According to phonons at Γ and the response to a field (r2SCAN), LiRhSeS (space group P-3m1) (temperature: 300, bands: hse06, carriers: holes, doping: 19) has a total (electronic + ionic) dielectric constant passed to AMSET of 18.3 and an effective polar phonon frequency in energy units of 38 meV.

At the GW (G0W0@r2SCAN) level, GaInZnSe₄ (space group I-4) shows a theoretical Eg of 2.3 eV.

According to r2SCAN, SnNbZr (space group P6₃/mmc) has a density of 8.17 g/cm3, an E_coh of 5.45 eV per atom and a DOS(EF) of 0.75 per eV per atom.

At the PBE level, NiCrF6 (space group R-3) shows a density of 3.82 g/cm3, a decomposition energy ΔEd (compound minus competing phases) of -37 meV/atom, an E_coh of 4.17 eV per atom and a DOS(EF) of 0.43 per eV per atom.

At the PBE level, Zr3Ge2 (space group P4/mbm) shows a ΔEf of -0.8 eV per atom.

At the r2SCAN level, MnCaSi₂O₆ (space group C2/c) shows a net magnetic moment μ of 0.0 μB/atom.

According to r2SCAN, antifluorite Rb2S (space group Fm-3m) (at 8 GPa) has an atomic volume of 30 Å3/atom. When Rb2S (Fm-3m) at ambient pressure is measured, the volume is 37.31 Å³/atom (diffraction).

According to r2SCAN, Th₂N₂S (space group P-3m1) has a density of 8.96 g/cm3, a decomposition energy ΔEd (compound minus competing phases) of -290 meV/atom and an E_coh of 7.16 eV per atom. Measurements on Th2N2S (P-3m1) find a density of 9.04 g/cm³ (Ce2O2S type, X-ray density, X-ray diffraction).

At the r2SCAN linear response, Monte Carlo level, Fe₇As (space group Im-3m) (transition: Curie) shows a TC from linear-response Jij of 1819 K.

According to r2SCAN, BaS (space group P63/mmc) has a ΔEf of -2.4 eV per atom. When BaS (NaCl type, Fm-3m) is measured, the formation enthalpy is -443.5 kJ/mol, or -2.298 eV/atom (298 K).

At the r2SCAN level, Mn2OIBr (space group I4mm) shows an energy of the lowest non-ferromagnetic order relative to the ferromagnetic state of -157 meV per magnetic atom.

At the PBE level, Mn3Co3Si2 (space group Im-3m) shows a net magnetic moment μ of 0.0 μB/atom.